{"compound": "AgGaI3Br", "space_group": "P1", "method": "r2SCAN+rVV10", "average volume per atom [Å3/atom]": 37}
{"compound": "YAt3", "space_group": "C2/m, no. 12", "method": "r2SCAN+rVV10", "average volume per atom [Å3/atom]": 45}
{"compound": "YZrSnC", "space_group": "P6_3mc, no. 186", "method": "DFT-r2SCAN", "average volume per atom [Å3/atom]": 20}
{"compound": "MgAl3O", "space_group": "P3m1", "method": "DFT-r2SCAN", "average volume per atom [Å3/atom]": 14}
{"compound": "Mn6N", "space_group": "P-31m", "method": "DFT-HSE06", "average volume per atom [Å3/atom]": 9}
{"compound": "Ba2MgIrO6", "space_group": "Fm-3m, no. 225", "method": "DFT-HSE06", "average volume per atom [Å3/atom]": 13}
{"compound": "NaTlPuF6", "space_group": "P-31c, no. 163", "method": "DFT-r2SCAN", "average volume per atom [Å3/atom]": 20}
{"compound": "Al4SbAs3", "space_group": "Pmn21", "method": "r2SCAN+rVV10", "average volume per atom [Å3/atom]": 24}
{"compound": "NiPd2Ag2Al2", "space_group": "I4/mmm, no. 139", "method": "DFT-r2SCAN", "average volume per atom [Å3/atom]": 14}
{"compound": "cubic Rb2SnBr6", "method": "revPBE", "average volume per atom [Å3/atom]": 42}
{"compound": "CaIrSn2", "space_group": "Cmcm, no. 63", "method": "DFT-r2SCAN", "average volume per atom [Å3/atom]": 22}
{"compound": "WGe2", "space_group": "I4/mmm, no. 139", "method": "DFT (LDA)", "average volume per atom [Å3/atom]": 15}
{"compound": "CoRh2Zn", "space_group": "P4/mmm, no. 123", "method": "DFT-r2SCAN", "average volume per atom [Å3/atom]": 13}
{"compound": "Au6InSn", "space_group": "Pmmm, no. 47", "method": "PET-MAD-S 1.6 (machine-learned potential)", "average volume per atom [Å3/atom]": 19}
{"compound": "tetragonal SrCuO2", "system": "at a pressure of 4 GPa", "method": "OFR2", "average volume per atom [Å3/atom]": 13}
{"compound": "Pd3VS4", "space_group": "P-43m, no. 215", "method": "DFT-r2SCAN", "average volume per atom [Å3/atom]": 23}
{"compound": "Mn2Sn", "space_group": "P6_3/mmc, no. 194", "expt.": "volume = 15.23 Å³/atom (diffraction)", "method": "DFT-r2SCAN", "average volume per atom [Å3/atom]": 18}
{"compound": "K3PdIn3O8", "space_group": "R-3m", "method": "DFT-r2SCAN", "average volume per atom [Å3/atom]": 15}
{"compound": "NpAm2O6", "space_group": "P-3m1, no. 164", "method": "DFT-r2SCAN", "average volume per atom [Å3/atom]": 13}
{"compound": "CuInSn6", "space_group": "R-3, no. 148", "system": "ε_[1-100] = -3.6%, uniaxial", "method": "DFT-PBEsol", "average volume per atom [Å3/atom]": 25}
{"compound": "CsSc2Zr2N5", "space_group": "P6_3/mmc, no. 194", "method": "DFT-r2SCAN", "average volume per atom [Å3/atom]": 14}
{"compound": "Mg4ReN5", "space_group": "I4, no. 79", "method": "DFT-r2SCAN", "average volume per atom [Å3/atom]": 10}
{"compound": "Y2Si3Ge3", "space_group": "Amm2, no. 38", "system": "1:1 superlattice", "method": "HISS", "average volume per atom [Å3/atom]": 20}
{"compound": "TaNbCr2Co2", "space_group": "Imm2, no. 44", "method": "PET-OMat-S (machine-learned potential)", "average volume per atom [Å3/atom]": 13}